{"formula": "hexagonal AgLuMgTe₃", "sg": "P6₃mc, hexagonal", "case": "temperature: 600, bands: hse06, carriers: electrons, doping: 19", "xc": "AMSET without the carriers' screening of phonons (r2SCAN's bands fitted to HSE06's, with spin-orbit coupling)", "n-type Seebeck coefficient S (10¹⁹ cm⁻³, 600 K, AMSET) [uV/K]": -480, "AMSET-calculated power factor (PF) at 600 K, maximised over electron concentration [μW/(cm K²)]": 20.1, "n-type PF_max at 600 K (AMSET, best axis) [μW/(cm K²)]": 30.0, "n-type power factor anisotropy at 600 K (AMSET, best-axis peak over worst-axis value at the same doping)": 166.2, "peak dimensionless figure of merit for electron carriers at 600 K with an assumed phonon thermal conductivity κph": 0.80}
{"formula": "Sr4OF6", "sg": "P42/nmc", "case": "at 300 K", "xc": "DFT-r2SCAN", "ω at 50% κph accumulation [cm⁻¹]": 53, "ω at 90% κph accumulation [cm⁻¹]": 129}
{"formula": "monoclinic potassium molybdate(VI)", "sg": "C2/m, monoclinic", "case": "(100)-oriented surface, K termination above O, 2 O, K and MoO, from the bulk band edges", "xc": "DFT-r2SCAN", "surface electron affinity [eV]": 0.3}
{"formula": "tetragonal Ag₁₅InSn₄", "sg": "P4/mmm, tetragonal", "xc": "DFT-r2SCAN", "⟨V_Bader⟩(Ag) [Å³]": 18.3, "⟨V_Bader⟩(In) [Å³]": 18.5, "⟨V_Bader⟩(Sn) [Å³]": 20.7}
{"formula": "monoclinic Cs₃CuF₉Pb₂", "sg": "C2/m, monoclinic", "xc": "DFT-HSE06", "calculated Eg [eV]": 3.6}
{"formula": "rhombohedral NSScZr", "sg": "R3m, rhombohedral", "xc": "DFT-r2SCAN", "PDOS(EF) of scandium 3d orbitals per eV per atom of Sc": 0.21, "PDOS(EF) of zirconium 4d orbitals per eV per atom of Zr": 0.31, "PDOS(EF) of nitrogen 2p orbitals per eV per atom of N": 0.031, "PDOS(EF) of sulfur 3p orbitals per eV per atom of S": 0.021}
{"formula": "Fd-3m YIr2(111) on Pbcn W2C(010)", "xc": "r2SCAN+rVV10", "ideal work of separation (W_sep) [J/m²]": 4.42, "shortest nearest-neighbour distance across the interface [Å]": 2.13}
{"formula": "ZrPdCuSi2", "sg": "I-4m2", "xc": "DFT-r2SCAN", "unscreened free-carrier plasma energy ħω_p [eV]": 4.27, "lowest-energy plasmon [eV]": 17.81, "solar absorptance αs (opaque) [%]": 45, "daylight transmission at 10 nm thickness [%]": 23, "spectral width of the indefinite-permittivity range [eV]": 0.00, "average interband contribution to Im(ε) in the 800–2500 nm range": 29}
{"formula": "rhombohedral AgCa₂O₆Ru", "sg": "R3, rhombohedral", "case": "at 300 K", "xc": "DFT-r2SCAN", "phonon thermal conductivity along the a axis [W m-1 K-1]": 3.7, "κL,b [W m-1 K-1]": 3.7, "κL along c [W m-1 K-1]": 3.3}
{"formula": "rhombohedral Al₂Ga₃In₂Sb₇", "sg": "R3m, rhombohedral", "xc": "DFT-PBEsol", "formation energy per atom [eV/atom]": -0.1}
{"formula": "hexagonal MgPd₅", "sg": "P-62m, hexagonal", "case": "on the lattice of RuPd5", "xc": "SevenNet-0 (machine-learned potential)", "lowest optical-branch frequency at the BZ center (negative for an imaginary mode) [cm⁻¹]": 77.73}
{"formula": "monoclinic O₆Sn₃W", "sg": "C2/c, monoclinic", "xc": "r2SCAN+rVV10", "bulk modulus [GPa]": 34}
{"formula": "Mg2HfTiN4", "sg": "P2/m", "case": "holes", "xc": "HSE06 with spin–orbit coupling", "max. power factor/τ (Seebeck magnitude ≥ 100 μV/K, T = 300 K) [×10¹⁰ W/(m K² s)]": 8.0}
{"formula": "rhombohedral lanthanum(III) sulfide", "sg": "R-3c, rhombohedral", "experiment": "La2S3 (γ, Th3P4-defect structure, I-43d): optical gap 2.8 eV", "xc": "DFT-HSE06", "calculated lowest direct bandgap [eV]": 3.691}
{"formula": "orthorhombic C₄H₁₀ClN", "sg": "Pnma, orthorhombic", "xc": "r2SCAN+rVV10", "energy above the convex hull [meV atom⁻¹]": 99, "cohesive energy Ec [eV/atom]": 4.06, "calculated density [g/cm^3]": 1.26}
{"formula": "zinc blende boron phosphide", "case": "O substitutional on P", "xc": "r2SCAN with HSE06 band edges", "(0/-1) acceptor level above the valence band [eV]": 1.85, "(0/-1) acceptor level below the conduction band [eV]": 0.12}
{"formula": "tetragonal Ba₃BrInSe₄", "sg": "I4/mcm, tetragonal", "case": "Br vacancy", "xc": "r2SCAN+rVV10 with HSE06 band edges", "(+1/-1) transition level above the valence band [eV]": 1.95, "(+1/-1) transition level below the conduction band [eV]": 1.20}
{"formula": "chalcopyrite zinc germanium arsenide", "sg": "I-42d, tetragonal", "case": "temperature: 300", "experiment": "thermal conductivity 11 W/(m K) (300 K)", "xc": "Boltzmann equation in r2SCAN+rVV10", "mean phonon thermal conductivity κph at 300 K calculated using r2SCAN with van der Waals corrections [W m-1 K-1]": 20.6, "smallest principal value of the lattice thermal conductivity tensor at 300 K from the Boltzmann transport equation with r²SCAN [W m-1 K-1]": 20.26, "κL,max/κL,min at 300 K (r2SCAN, BTE)": 1.04, "average frequency-normalised phonon linewidth at 300 K (Boltzmann transport, r2SCAN) [%]": 0.73, "off-diagonal share of the lattice thermal conductivity at 300 K from r2SCAN Boltzmann transport [%]": 1.10}
{"formula": "phi-AgIn2", "sg": "I4/mcm", "xc": "DFT-r2SCAN", "net magnetization [μ_B/atom]": 0.0}
{"formula": "orthorhombic aluminum molybdate", "case": "CB electrons", "xc": "DFT-HSE06", "remark": "The electrons are so heavy that they may hop rather than move in bands, which the calculation assumes", "absolute Seebeck coefficient S(T = 600 K) at doping level N = 1e+18 cm⁻³ [uV/K]": -806, "absolute Seebeck coefficient S(T = 600 K) at doping level N = 1e+19 cm⁻³ [uV/K]": -607, "absolute Seebeck coefficient S(T = 600 K) at doping level N = 1e+20 cm⁻³ [uV/K]": -409, "absolute Seebeck coefficient S(T = 600 K) at doping level N = 1e+21 cm⁻³ [uV/K]": -212}
{"formula": "Cm(CO3)F", "sg": "P-62m", "xc": "DFT-r2SCAN", "mean net Bader charge per curium atom [e]": 2.33, "average net Bader charge per C atom [e]": 2.39, "average net Bader charge per O atom [e]": -1.31, "average net Bader charge per F atom [e]": -0.78}
{"formula": "monoclinic CaCoLa₃", "sg": "C2/m, monoclinic", "xc": "DFT-r2SCAN", "⟨V_Bader⟩(Ca) [Å³]": 28.4, "⟨V_Bader⟩(La) [Å³]": 40.8, "⟨V_Bader⟩(Co) [Å³]": 26.9}
{"formula": "monoclinic Cl₄K₂NpO₂", "sg": "C2/m, monoclinic", "xc": "r2SCAN+rVV10 shifted to the HSE06 gap", "refractive index n (λ → ∞)": 1.73, "high-frequency dielectric constant": 3.01, "index of refraction n for 589 nm light": 1.77, "birefringence Δn at long wavelengths": 0.039, "optical anisotropy Δn (589 nm)": 0.057, "reciprocal dispersive power": 31}
{"formula": "silicon", "case": "Feᵢ migration, diamond-cubic, 1+ charge state, unpaired electrons: 3", "xc": "DFT-HSE06", "remark": "The lowest form's or the saddle's largest moves, in the smaller cell and then in HSE06, add up to over 0.8 Å, so HSE06's value is less sure", "three-dimensional diffusion barrier [eV]": 0.62}